Computed values

At the PBEsol level, Sr$_{2}$Zn$_{2}$Al (space group Immm, no. 71) shows a lowest optical phonon at the zone centre (negative if imaginary) of 80.09 cm⁻¹. At the r2SCAN level, P on In's site next to a vacancy of In in zinc-blende InP (space group F-43m) (remark: P_In–v_In can rearrange into a lower defect; v_In can rearrange into a lower defect) shows a binding energy (positive if they attract) (P_In(+2) + v_In(-2) → P_In–v_In(0)) of 1.46 eV and a binding energy (positive if they attract) (P_In(+2) + v_In(-3) → P_In–v_In(-1)) of 1.83 eV. According to LDA, Ba2PtCuAl4 (space group Amm2) has a formation energy of -0.53 eV per atom. At the MACE-MPA-0 (machine-learned potential) level, ordered Zr$_{0.5}$Ti$_{0.5}$Ir$_{2}$Cu (space group P4/mmm, no. 123) (+2% (100) biaxial strain) shows a volume of 14.9 Å³ per atom. According to HSE06 + SOC, In$_{0.25}$Al$_{0.4375}$Ga$_{0.3125}$N/In$_{0.125}$Al$_{0.3125}$Ga$_{0.5625}$N, strained to GaN (10−10) has a theoretical second layer's gap of 3.237 eV. At the r2SCAN with HSE06 band edges level, a carbon substitutional on phosphorus in ordered MgSn$_{0.5}$Si$_{0.5}$P$_{2}$ (space group I-4, no. 82) (defect formation energy minimized over growth conditions) shows a formation energy with Fermi level in mid gap of 2.50 eV. According to r2SCAN, ScPd6Pb (space group P4/mmm) has a unscreened plasma energy of free electrons of 3.84 eV, a least unscreened plasma energy over polarisations of 3.77 eV, a sunlight absorbed by an opaque piece of 42 %, a daylight through a 10 nm film of 15 %, a width of hyperbolic range of 0.00 eV and a mean interband ε2 from 800 to 2500 nm of 28. According to r2SCAN+U shifted to the HSE06 gap, FeVMoO7 (space group P-1) has an onset of direct absorption at 1 per μm of 3.77 eV, a theoretical onset above band gap of 0.07 eV, an onset of direct absorption at 10 per μm of 4.03 eV, a direct absorption at 589 nm of 0.00 per μm and an efficiency of an ideal solar cell 0.5 μm thick by direct absorption of 0.3 %. At the MACE-MPA-0 (machine-learned potential) level, Ru3OsP2O10 (space group C2/m) shows a volume of 11.6 Å³ per atom. According to HSE06 + SOC, free holes in La$_{2}$O$_{2}$(CO$_{3}$) (space group Ama2, no. 40) has a Seebeck coefficient at 900 K (doping 1e+18 per cm³) of 772 μV/K, a Seebeck coefficient at 900 K (doping 1e+19 per cm³) of 573 μV/K, a Seebeck coefficient at 900 K (doping 1e+20 per cm³) of 375 μV/K and a Seebeck coefficient at 900 K (doping 1e+21 per cm³) of 178 μV/K. According to PET-OMat-S (machine-learned potential), TiNbC (space group P3m1, no. 156) (P3m1 ordering, 25% unlike pairs) has an energy relative to the P-3m1 order with 12% unlike pairs of 6.763 meV/atom. According to r2SCAN with HSE06 band edges, Sb on top of InP(001) (remark: this method failed a lab check: a barrier's change between two contacts on one III–V crystal; this method failed a lab check: a barrier's change between two nitrides or other such compounds on Si or Ge) has an electron barrier of 0.490 eV and a hole barrier of 0.846 eV. At the r2SCAN+rVV10 level, Cs$_{2}$Pd$_{2}$NpTe$_{4}$ (space group C2/m, no. 12) shows a states at the Fermi level of 0.55 per eV per atom. According to HSE06, CsNi$_{2}$F$_{6}$ (space group Fd-3m, no. 227) has a sizes of the largest moments within atomic spheres (Ni) of 1.44 μB. According to r2SCAN shifted to the HSE06 gap, Cs2TlBiO4 (space group I-4) has a refractive index at long wavelengths of 2.19, an electronic permittivity of 4.79, a refractive index at 589 nm of 3.06, a birefringence at long wavelengths of 0.110, a birefringence at 589 nm of 0.231 and an onset of direct absorption at 1 per μm of 2.17 eV. According to r2SCAN+rVV10 with HSE06 band edges, Ru(0001) on top of Na$_{2}$S(111) (remark: this method failed a lab check: a barrier's change between two metals on one substrate) has an electron barrier of 1.87 eV and a hole barrier of 1.72 eV. At the r2SCAN+rVV10 with HSE06 band edges level, Dy$_{2}$O$_{2}$Te(101) grown on Si(111) (remark: 4f levels left out) shows a conduction offset (film less substrate) of 0.473 eV. At the r2SCAN+rVV10 with HSE06 band edges level, Au(111) on top of RbO(011) (remark: this method failed a lab check: a barrier's change between two metals on one substrate) shows an electron barrier of 2.67 eV and a hole barrier of 0.824 eV. At the HSE06 level, LiGaS$_{2}$ (space group I-42d, no. 122) shows a theoretical band gap of 4.20 eV. Experiment gives LiGaS2 (orthorhombic Pna21) a band gap of 4.15 eV (single crystal, optical absorption). At the r2SCAN level, NiPS (space group P2$_{1}$3, no. 198) shows a net magnetic moment of 0.18 μB per atom. At the r2SCAN level, Sr2B2S5 (space group P1) (remark: signs depend on the cell's orientation) shows a second-harmonic coefficient (d16) of -1.82 pm/V, a second-harmonic coefficient (d31) of -1.74 pm/V, a second-harmonic coefficient (d14) of -0.92 pm/V and a second-harmonic coefficient (d11) of -0.86 pm/V. According to r2SCAN + SOC, holes in Mg6Bi2PN (space group Fm-3m) (remark: The undoped crystal's own electrons and holes change the coefficient by 10 μV/K or more up to 10¹⁸ per cm³ at 600 K and up to 10¹⁹ at 900 K, and the second set's often at heavier doping and lower temperature too. Those values hang on the gap, and on giving electrons and holes the same relaxation time. r2SCAN usually makes a gap too narrow. HSE06 gives these bands a gap of 0.61 eV) has a Seebeck coefficient at 300 K (doping 1e+18 per cm³) of 379 μV/K, a Seebeck coefficient at 300 K (doping 1e+19 per cm³) of 192 μV/K, a Seebeck coefficient at 300 K (doping 1e+20 per cm³) of 64 μV/K and a Seebeck coefficient at 300 K (doping 1e+21 per cm³) of 41 μV/K. According to MEAM (force field), Fe5Co4Ni (space group P4/m) has a volume of 11.6 Å³ per atom. At the r2SCAN shifted to the HSE06 gap + SOC level, Rb$_{2}$IF (space group P4/nmm, no. 129) shows a refractive index at long wavelengths of 1.64, an electronic permittivity of 2.68, a refractive index at 589 nm of 1.66, a birefringence at long wavelengths of 0.013, a birefringence at 589 nm of 0.015 and a Abbe number of 32.